Calculated properties

Ti₅CoSn₃ [P6₃/mcm, No. 193] was studied in r²SCAN, where its states at the Fermi level per eV per atom of its element (Ti 3d) equals 1.11, its states at the Fermi level per eV per atom of its element (Co 3d) equals 0.70, its states at the Fermi level per eV per atom of its element (Sn 5s) equals 0.009 and its states at the Fermi level per eV per atom of its element (Sn 5p) equals 0.12.

Within r²SCAN, VWMo6 [Cmmm] is found to have a shear modulus of 122 GPa, a Young's modulus of 319 GPa, a Poisson ratio of 0.30, a density of 10.9 g/cm³, a hydrostatic bulk modulus of 270 GPa and a universal anisotropy index of 0.25.

NbPd₂ [Immm, No. 71] was studied in rev-vdW-DF2, where its volume equals 15.7 Å³ per atom.

A (100)-oriented surface of Mg₂ZnSeS₂ [Cmc2₁, No. 36] (ZnSe termination above S, from the bulk band edges) was studied in r²SCAN, where its surface ionization energy equals 6.84 eV.

Ca₃Al₂P₄ [C2/c, No. 15] was studied in HSE06 + SOC, where its undoped conductivity over relaxation time (best conducting, 900 K) equals 4.9e-05 ×10¹⁸ per Ω m s, its undoped conductivity over relaxation time (second, 900 K) equals 2.1e-05 ×10¹⁸ per Ω m s and its undoped conductivity over relaxation time (third, 900 K) equals 1.6e-05 ×10¹⁸ per Ω m s.

Within r²SCAN, Fe3PtB [Pm-3m] is found to have a largest atomic moment of 2.68 μB, a magnetisation of 1.67 T, a size of the spin polarisation at Fermi level of 45 % and a lead of parallel spins over the best other order of 112 meV per magnetic atom.

Within r²SCAN, Y₂Ir₄CuP₃ [P-4m2, No. 115] is found to have a resistivity times mean free path along worst axis of 47.1 ×10⁻¹⁶ Ω m².

FeBi₂ [I4/mcm, No. 140] was studied in r²SCAN + SOC, where its orbital moments (spins along c, Fe) equals 0.139 μB and its orbital moments (spins along [1 −1 0], Fe) equals 0.150 μB.

Within mBEEF, K₂VBr₆ [Fm-3m, No. 225] (spins alternating (001) planes) (remark: doubtful: it includes the strain energy of another functional's geometry) is found to have an energy relative to the ferromagnetic start of -197.6 meV per V atom.

Within r²SCAN, the (100) surface of Mg5Zn [P4/mmm] (ending in Mg2Zn over 3 Mg) is found to have a work function of 3.74 eV.

Ti₄NbRh₃ [P4/mmm, No. 123] was studied in r²SCAN, where its nearest neighbours (Ti–Rh) equals 2.65 Å and its nearest neighbours (Ti–Nb) equals 2.77 Å.

Ba2NiWO6 [Fm-3m] was studied in RPBE, where its calculated band gap equals 1.59 eV. Experiment gives it a band gap of 3.2 eV (powder, UV-visible diffuse reflectance).

Within r²SCAN, a (010)-oriented surface of La₆Sn₂Si [Amm2, No. 38] (La termination above Sn) is found to have a surface energy of 0.73 J/m².

Rh₅Ir₄Cu [P4/mmm, No. 123] was studied in r²SCAN, where its interband ε2 (0.5 eV) equals 234, its interband ε2 (0.75 eV) equals 110, its interband ε2 (1 eV) equals 67, its interband ε2 (1.25 eV) equals 52, its interband ε2 (1.5 eV) equals 42 and its interband ε2 (2 eV) equals 36.

CaZnSn [P6₃/mmc, No. 194] was studied in r²SCAN + SOC (remark: The undoped crystal's own electrons and holes change the coefficient by 10 μV/K or more up to 10²⁰ per cm³ at 300 K, up to 10²⁰ at 600 K and up to 10²⁰ at 900 K, and the second set's often at heavier doping and lower temperature too. Those values, of which some even have their sign reversed, hang on the overlap, and on giving electrons and holes the same relaxation time. r2SCAN can close a real gap. HSE06 gives these bands no gap), where its undoped carriers of each sign (300 K) equals 1.8e+20 per cm³, its undoped carriers of each sign (600 K) equals 2.2e+20 per cm³ and its undoped carriers of each sign (900 K) equals 2.8e+20 per cm³.

BaCrPdAs₂ [I-4m2, No. 119] was studied in r²SCAN + SOC, where its orbital moments (spins along c, Pd) equals 0.031 μB and its orbital moments (spins along a, Pd) equals 0.026 μB.

TaCl5 [C2/m] was studied in r²SCANh, where its formation energy equals -1.60 eV per atom. In experiments on it, the formation enthalpy is -205.2 kcal/mol (298 K).

Within r²SCAN+rVV10 shifted to the HSE06 gap, CsNaPuBr₆ [P-31c, No. 163] is found to have a calculated onset above band gap of 0.09 eV, an onset of direct absorption at 10 per μm of 3.04 eV, a direct absorption at 589 nm of 0.00 per μm and an efficiency of an ideal solar cell 0.5 μm thick by direct absorption of 10.9 %.

NiAl2O4 [Imma] was studied in r²SCAN+U, where its log moment slope with log volume equals 0.01 and its hydrostatic bulk modulus equals 226 GPa.

Within SevenNet-l3i5 (machine-learned potential), CeZrPd₂Sb₂ [C2/m, No. 12] (+3% uniaxial strain along [11-20]) is found to have a highest zone-centre vibration of the computed cell of 169.2 cm⁻¹, an energy relative to the unstrained cell of 5.619 meV/atom and a uniaxial stress, positive in tension of 2.716 GPa.

Within HSE06, AsI3 [R-3] (on the r2SCAN+rVV10 structure) is found to have a calculated least direct gap of 2.88 eV.

BaPbLu₄O₈ [Amm2, No. 38] (+3% biaxial strain in the (001) plane, other dimensions held) was studied in r²SCAN, where its lowest optical phonon at the zone centre (negative if imaginary) equals 15.48 cm⁻¹, its mean electronic relative permittivity equals 4.461 and its long-wavelength refractive index (mean over directions) equals 2.112.

Zn-site In (InZn) in AgZnAlF₆ [P-31c, No. 163] was studied in r²SCAN with HSE06 band edges (remark: further charges may be stable), where its transition level above valence band (+1/-1) equals 3.10 eV.

P63/mmc Ho(10-10) on I4/mcm BaTe2(101) was studied in r²SCAN+rVV10, where its shortest distance across equals 2.91 Å.